{"formula": "Ge2N2O", "sg": "Cmc21", "xc": "r2SCAN meta-GGA", "density [g/cc]": 4.555, "mean nearest-neighbour (NN) spacing [Å]": 1.784, "lattice parameter along the a axis [Å]": 9.329, "lattice parameter b [Å]": 5.774, "lattice constant c [Å]": 5.124, "average Ge-site bond length (4 nearest neighbors) [Å]": 1.811, "measured": "a = 9.312, b = 5.755, c = 5.105 Å (time-of-flight neutron diffraction, on the paper's own axes)"}
{"formula": "Ga8ZnAu2", "sg": "C2/m", "xc": "r2SCAN meta-GGA", "calculated energy gap [eV]": 0.00}
{"formula": "Heusler Co2FeGa (110) deposited on cubic BP (110)", "xc": "r²SCAN+rVV10", "remark": "this method failed a lab check: work of separation", "interface separation energy [J m-2]": 2.64}
{"formula": "K2NaH2Cl", "sg": "P4/mmm", "xc": "r2SCAN meta-GGA", "convex hull distance ΔE_hull [meV per atom]": 62, "atomisation energy per atom [eV per atom]": 2.33, "density [g/cc]": 1.81}
{"formula": "C2H6Cl3O2Ta", "sg": "P-1", "xc": "r²SCAN+rVV10", "effective hole mass along a direction 4 degrees from the crystallographic b axis [m₀]": 6.6, "hole effective mass at 18° from the normal to the bc plane [m₀]": 29}
{"formula": "Pm-3n Mo3Ga(100) on P-31m CdAs2O6(10-12)", "xc": "r²SCAN+rVV10", "remark": "this method failed a lab check: work of separation", "interface separation energy [J m-2]": 3.00}
{"formula": "MnAuS2", "sg": "R-3m", "xc": "SevenNet-l3i5 (machine-learned potential)", "elastic tensor component C44 [GPa]": 23.36, "ν (Hill average)": 0.364, "longitudinal sound speed in the polycrystalline material [km/s]": 4.515, "polycrystalline shear wave velocity [km/s]": 2.090, "θD from the mean sound velocity [K]": 268.2}
{"formula": "SrCaPo2", "sg": "R-3m", "xc": "r²SCAN+rVV10", "Vzz at the Sr nucleus [×10²¹ V/m²]": -0.30, "quadrupole asymmetry parameter for strontium": 0.00, "absolute value of the nuclear quadrupole coupling constant of strontium [MHz]": 2.24, "highest zero-field quadrupole resonance frequency of the Sr nuclei [MHz]": 0.373, "Vzz at the Ca nucleus [×10²¹ V/m²]": 0.132, "quadrupole asymmetry parameter for calcium": 0.00}
{"formula": "pseudocubic Si3P4", "sg": "P-43m", "case": "Nb on Si's site, in the growth that favours it most", "xc": "r²SCAN with HSE06 band edges", "energy of formation for net charge +2 with the electron chemical potential at the VBM [eV]": 2.71, "energy of formation for net charge +1 with the electron chemical potential at the VBM [eV]": 2.30, "energy of formation for net charge 0 with the electron chemical potential at the VBM [eV]": 2.49, "energy of formation for net charge -1 with the electron chemical potential at the VBM [eV]": 3.53}
{"formula": "IrPdF6", "sg": "R-3", "xc": "r2SCAN meta-GGA", "elastic tensor component C15 [GPa]": -4.8}
{"formula": "Sr2Pt3InSi4", "sg": "P-4m2", "xc": "r2SCAN meta-GGA", "density of states at the Fermi level [per eV per atom]": 0.35}
{"formula": "tellurium", "sg": "Pm-3m", "xc": "MS-PBEl", "volume [Å³ per atom]": 31.7, "measured": "Te (P3121): volume = 34.00 Å³/atom (diffraction)"}
{"formula": "AgIn2AsTe2", "sg": "I-4m2", "case": "holes", "xc": "HSE06 + SOC", "peak τ-scaled power factor σS²/τ at 300 K [×10¹⁰ W/(m K² s)]": 6.1, "peak τ-scaled power factor σS²/τ at 600 K [×10¹⁰ W/(m K² s)]": 22, "peak τ-scaled power factor σS²/τ at 900 K [×10¹⁰ W/(m K² s)]": 40}
{"formula": "ScTlK2Br6", "sg": "R3", "xc": "r²SCAN+rVV10", "Vzz at the Tl nucleus [×10²¹ V/m²]": 3.30, "quadrupole asymmetry parameter for thallium": 0.00, "Vzz at the Sc nucleus [×10²¹ V/m²]": 0.106, "quadrupole asymmetry parameter for scandium": 0.00, "absolute value of the nuclear quadrupole coupling constant of scandium [MHz]": 0.565, "highest zero-field quadrupole resonance frequency of the Sc nuclei [MHz]": 0.121}
{"formula": "Al3GaGd", "sg": "I4mm", "xc": "HSE06 hybrid DFT", "lowest zone-center optical phonon frequency (negative if imaginary) [cm-1]": 91.52}
{"formula": "Ga3Ru4Sc", "sg": "Pmmm", "xc": "r2SCAN meta-GGA", "calculated energy gap [eV]": 0.00}
{"formula": "clinoenstatite (magnesium metasilicate)", "sg": "P21/c", "case": "(010) slab, terminated by half a plane of O, with MgO beneath, from the bulk band edges", "xc": "HSE06 hybrid DFT", "surface EA [eV]": 1.78}
{"formula": "V3As2O9", "sg": "P4bm", "xc": "HSE06 hybrid DFT", "high-frequency dielectric constant ε∞": 4.25, "n": 2.06, "optical birefringence": 0.004, "reflectivity below the band gap": 0.120, "optical polarizability [Å³ per formula unit]": 21.2}
{"formula": "β-tantalum", "sg": "P42/mnm", "case": "temp. 600 K", "xc": "r2SCAN meta-GGA", "frequency at 50% cumulative lattice thermal conductivity [cm-1]": 55, "frequency at 90% cumulative lattice thermal conductivity [cm-1]": 130}
{"formula": "NpTl3I8", "sg": "C222", "xc": "r²SCAN+U", "formation energy [eV per atom]": -0.81}
{"formula": "CdC4N2H4Cl2", "sg": "C2/m", "case": "(100) slab, slab thickness = 17.3 Å", "xc": "HISS", "calculated minimum direct band gap [eV]": 4.470}
{"formula": "ZnPt9Y2", "sg": "P4/mmm", "xc": "r2SCAN meta-GGA", "maximum ρλ over the transport axes [×10⁻¹⁶ Ω m²]": 21.4}
{"formula": "Al2Mg6Sr", "sg": "P4/mmm", "xc": "OFR2", "density of states within about 0.2 eV of the Fermi energy [states/eV per atom]": 0.388}
{"formula": "Hg2ZnAu6Pt3", "sg": "Cmm2", "case": "-2% (100) biaxial strain", "xc": "DFT (PBEsol)", "lowest zone-center optical phonon frequency (negative if imaginary) [cm-1]": 48.25}